DFT results

rock-salt calcium sulfide (CaS), external pressure of 3 GPa
functional: PBE
coefficient of linear expansion at 300 K averaged over the three principal axes: 11.56 ppm/°C
Grüneisen γ(300 K): 1.403
Cp (300 K): 46.40 J/(mol K)
S at 298.15 K: 54.52 J/(mol K)
measured: CaS (Fm-3m) at ambient pressure: heat capacity 47.4 J/(mol K) (300 K), standard entropy 56.48 J/(mol K) (298 K); CaS (rock salt, Fm-3m) at ambient pressure: linear thermal expansion coefficient 17 10⁻⁶/K (298 K)

NbWB₂ in Amm2, orthorhombic
functional: PBEsol, quasi-harmonic to first order, at constant pressure
heat capacity at constant pressure at 300 K by PBEsol: 75.6 J/(mol K)

MgRhH in P4/mmm
functional: r²SCAN, harmonic
ratio of upper to lower edge energy of the lowest-energy phonon gap with the r2SCAN meta-GGA (taken as 1 if gapless): 1.32
vibrational zero-point energy at the r²SCAN level: 84.0 meV/atom
vibrational contribution to the entropy at 298 K using the r²SCAN functional: 65.1 J/(mol K)

ordered Mg₂Si₀.₅Ge₀.₅ in P4/mmm, tetragonal
functional: PBEsol
coefficient of linear expansion at 300 K averaged over the three principal axes: 14.73 ppm/°C
Grüneisen γ(300 K): 1.355
Cp (300 K): 69.69 J/(mol K)
S at 298.15 K: 83.07 J/(mol K)

KCrPO4 in Pmn21
functional: a learned potential, harmonic, on a structure that the potential relaxed and DFT didn't
MLIP ratio of the top to the bottom of the first phonon gap (1 if gapless): 1.03
vibrational zero-point energy calculated with a machine learning force field: 81.0 meV/atom
vibrational entropy at 298 K from a machine-learning potential: 136.5 J/(mol K)

chalcopyrite lithium gallium telluride (LiGaTe2), external pressure of 2 GPa
functional: PBEsol
lowest q = 0 optical phonon frequency ν_opt (minus sign if imaginary): 35.58 cm-1
coefficient of linear expansion at 300 K averaged over the three principal axes: 4.997 ppm/°C
Grüneisen γ(300 K): 0.416
Cp (300 K): 91.80 J/(mol K)
S at 298.15 K: 151.00 J/(mol K)
measured: LiGaTe2 (chalcopyrite, I-42d) at ambient pressure: linear thermal expansion coefficient 9.8 10⁻⁶/K (303 to 563 K, variable-temperature powder XRD)

rock-salt TlCl in Fm-3m
functional: LDA
coefficient of linear expansion at 300 K averaged over the three principal axes: 24.58 ppm/°C
Grüneisen γ(300 K): 1.615
Cp (300 K): 50.86 J/(mol K)
S at 298.15 K: 107.04 J/(mol K)
measured: TlCl (CsCl type (B2), Pm-3m): heat capacity 50.92 J/(mol K) (298 K); TlCl (Pm-3m): linear thermal expansion coefficient 53 10⁻⁶/K (293 to 333 K), Grüneisen parameter 2.46, standard entropy 25.8 cal/(mol K) (298 K)

K₂Cd₃Te₄ in P4₂/mcm, tetragonal, element: K
functional: PBEsol, harmonic
ω_upper/ω_lower for the first phonon band gap (PBEsol, 1 if none): 1
PBEsol zero-point energy: 15.4 meV/atom
harmonic lattice entropy at 298 K from PBEsol phonons: 465.3 J/(mol K)
vibrational heat capacity at 298 K from PBEsol harmonic phonon calculations: 220.5 J/(mol K)
average K vibrational frequency (PBEsol): 69 cm-1

NaMgAlF₆ in Imma, orthorhombic
functional: PBEsol, harmonic
ω_upper/ω_lower for the first phonon band gap (PBEsol, 1 if none): 1
PBEsol zero-point energy: 58.0 meV/atom
harmonic lattice entropy at 298 K from PBEsol phonons: 198.9 J/(mol K)

NaAg₂As₂ in I4/mmm, tetragonal, element: Na
functional: PET-MAD, harmonic, on a structure that the potential relaxed and DFT didn't
MLIP ratio of the top to the bottom of the first phonon gap (1 if gapless): 1.11
vibrational zero-point energy calculated with a machine learning force field: 20.4 meV/atom
vibrational entropy at 298 K from a machine-learning potential: 226.0 J/(mol K)
MLIP-predicted mean sodium phonon frequency: 108 cm-1
MLIP-predicted mean force constant ⟨k⟩ of Na atoms: 16 N/m
√⟨u²⟩ per Cartesian direction for Na at T = 0 K (machine-learned force field): 0.0843 Å

hexagonal close-packed ruthenium (Ru), external pressure of 3 GPa
functional: PBEsol
S at 298.15 K: 27.04 J/(mol K)
measured: Ru (P63/mmc) at ambient pressure: standard entropy 28.5 J/(mol K) (298.15 K, evaluated compilation)

NbFeP in Pnma, orthorhombic
functional: a learned potential, harmonic, at constant volume, on a structure that the potential relaxed and DFT didn't
harmonic heat capacity at 298 K by a learned potential: 63.9 J/(mol K)

LaNi₂P₂ in I4/mmm, tetragonal
functional: PBEsol
lowest q = 0 optical phonon frequency ν_opt (minus sign if imaginary): 97.89 cm-1
coefficient of linear expansion at 300 K averaged over the three principal axes: 13.97 ppm/°C
Grüneisen γ(300 K): 2.236
Cp (300 K): 118.75 J/(mol K)
S at 298.15 K: 149.70 J/(mol K)

LiVH₄ in P4/mmm, tetragonal, element: H
functional: PET-OMat, harmonic, on a structure that the potential relaxed and DFT didn't
MLIP ratio of the top to the bottom of the first phonon gap (1 if gapless): 1.25
vibrational zero-point energy calculated with a machine learning force field: 149.2 meV/atom
vibrational entropy at 298 K from a machine-learning potential: 55.2 J/(mol K)
MLIP-predicted mean hydrogen phonon frequency: 1074 cm-1
MLIP-predicted mean force constant ⟨k⟩ of H atoms: 72 N/m
√⟨u²⟩ per Cartesian direction for H at T = 0 K (machine-learned force field): 0.1314 Å

face-centered cubic silver (Ag), external pressure of 6 GPa
functional: PET-OMAD-S (machine-learned potential)
coefficient of linear expansion at 300 K averaged over the three principal axes: 12.49 ppm/°C
Grüneisen γ(300 K): 2.046
Cp (300 K): 24.64 J/(mol K)
S at 298.15 K: 38.34 J/(mol K)
measured: Ag (Fm-3m) at ambient pressure: linear thermal expansion coefficient 19.7 10⁻⁶/K, Grüneisen parameter 2.36; Ag (fcc, Fm-3m) at ambient pressure: heat capacity 25.3 J/(mol K) (298 K); Ag (native silver, Fm-3m) at ambient pressure: standard entropy 42.55 J/(mol K) (298 K)

Au₂Bi in Fd3̄m, cubic
functional: PBEsol
lowest q = 0 optical phonon frequency ν_opt (minus sign if imaginary): 19.00 cm-1
coefficient of linear expansion at 300 K averaged over the three principal axes: 17.12 ppm/°C
Grüneisen γ(300 K): 3.209
Cp (300 K): 78.09 J/(mol K)
S at 298.15 K: 166.86 J/(mol K)

DyAuIn in P6̄2m, hexagonal
functional: PBEsol, harmonic
harmonic lattice entropy at 298 K from PBEsol phonons: 135.3 J/(mol K)
PBEsol-calculated frequency of the lowest-lying cell-doubling phonon (negative for an unstable mode): 18 cm-1
PBEsol maximum zone-center phonon frequency without the nonanalytic term: 157 cm-1
centroid of the PBEsol phonon density of states: 100 cm-1
PBEsol zero-point energy: 18.7 meV/atom
ω_upper/ω_lower for the first phonon band gap (PBEsol, 1 if none): 1

Nb₂CAs MAX phase
functional: PBEsol
lowest q = 0 optical phonon frequency ν_opt (minus sign if imaginary): 114.9 cm-1
coefficient of linear expansion at 300 K averaged over the three principal axes: 5.800 ppm/°C
Grüneisen γ(300 K): 1.566
Cp (300 K): 84.20 J/(mol K)
S at 298.15 K: 90.52 J/(mol K)
measured: linear thermal expansion coefficient 7.3 10⁻⁶/K (211 MAX phase, polycrystal, dilatometry)

InBNP in P3m1, trigonal
functional: PBEsol
S at 298.15 K: 68.84 J/(mol K)

LaAuOSe in Cmme, orthorhombic
functional: PBEsol, harmonic
ω_upper/ω_lower for the first phonon band gap (PBEsol, 1 if none): 1.07
PBEsol zero-point energy: 32.7 meV/atom
harmonic lattice entropy at 298 K from PBEsol phonons: 146.8 J/(mol K)
vibrational heat capacity at 298 K from PBEsol harmonic phonon calculations: 92.0 J/(mol K)

body-centered cubic niobium (Nb)
functional: PBEsol
coefficient of linear expansion at 300 K averaged over the three principal axes: 7.175 ppm/°C
Grüneisen γ(300 K): 1.652
Cp (300 K): 25.08 J/(mol K)
S at 298.15 K: 35.58 J/(mol K)
measured: linear thermal expansion coefficient 7.07 10⁻⁶/K (bcc), Grüneisen parameter 1.6 (bcc, 293 K), heat capacity 24.2 J/(mol K) (bcc), standard entropy 36.4 J/(mol K) (298.15 K, evaluated compilation)

Cs3LaI4Br2 in P-4
functional: r²SCAN+rVV10, harmonic, at constant volume
harmonic phonon specific heat C_ph at 298 K using the r2SCAN functional: 247 J/(mol K)

ordered CdTe₀.₅S₀.₅ in P4̄m2, tetragonal
functional: PBEsol
coefficient of linear expansion at 300 K averaged over the three principal axes: 4.904 ppm/°C
Grüneisen γ(300 K): 0.544
Cp (300 K): 47.80 J/(mol K)
S at 298.15 K: 84.46 J/(mol K)

Li₂PdAl in F4̄3m, cubic
functional: LDA
lowest q = 0 optical phonon frequency ν_opt (minus sign if imaginary): 211.6 cm-1
coefficient of linear expansion at 300 K averaged over the three principal axes: 16.00 ppm/°C
Grüneisen γ(300 K): 1.457
Cp (300 K): 87.68 J/(mol K)
S at 298.15 K: 97.20 J/(mol K)

ordered Ge₀.₅Si₀.₅O₂ in I4̄, tetragonal
functional: PET-OMAD-S (machine-learned potential)
lowest q = 0 optical phonon frequency ν_opt (minus sign if imaginary): 156.6 cm-1
coefficient of linear expansion at 300 K averaged over the three principal axes: 12.52 ppm/°C
Grüneisen γ(300 K): 0.531
Cp (300 K): 49.53 J/(mol K)
S at 298.15 K: 50.64 J/(mol K)

AlB2-type zirconium diboride (ZrB2) in P6/mmm, hexagonal
functional: PET-OMAD-S (machine-learned potential)
S at 298.15 K: 38.52 J/(mol K)
measured: standard entropy 35.9 J/(mol K) (298 K)

Hf₄C₃N in Pm3̄m, cubic
functional: PET-OMAD-S (machine-learned potential)
coefficient of linear expansion at 300 K averaged over the three principal axes: 6.305 ppm/°C
Grüneisen γ(300 K): 1.721
Cp (300 K): 154.48 J/(mol K)
S at 298.15 K: 165.36 J/(mol K)

NiAs-type TiAs in P63/mmc
functional: PET-OMAD-S (machine-learned potential)
lowest q = 0 optical phonon frequency ν_opt (minus sign if imaginary): 180.7 cm-1
coefficient of linear expansion at 300 K averaged over the three principal axes: 12.38 ppm/°C
CTE perpendicular to c at 300 K: 41.76 ppm/°C
linear thermal expansion coefficient parallel to the c axis at 300 K: -46.37 ppm/°C
Grüneisen γ(300 K): 1.798
Cp (300 K): 46.94 J/(mol K)

Sc2MoC2N in P63/mmc, at: M
functional: PBEsol, harmonic, at constant volume
vibrational heat capacity at 298 K from PBEsol harmonic phonon calculations: 109.8 J/(mol K)

rhombohedral PZO (PbZrO3) in R3c, rhombohedral
functional: PBEsol, harmonic, at constant volume
vibrational heat capacity at 298 K from PBEsol harmonic phonon calculations: 105.0 J/(mol K)

AgPt in P3̄m1, trigonal
functional: PBEsol
S at 298.15 K: 81.46 J/(mol K)

rock-salt titanium carbide (TiC)
functional: PBEsol
coefficient of linear expansion at 300 K averaged over the three principal axes: 5.490 ppm/°C
Grüneisen γ(300 K): 1.542
Cp (300 K): 34.22 J/(mol K)
S at 298.15 K: 24.18 J/(mol K)
measured: linear thermal expansion coefficient 7.4 10⁻⁶/K (mean value), heat capacity 33.8 J/(mol K) (NaCl type), standard entropy 24.3 J/(mol K) (B1, 298 K)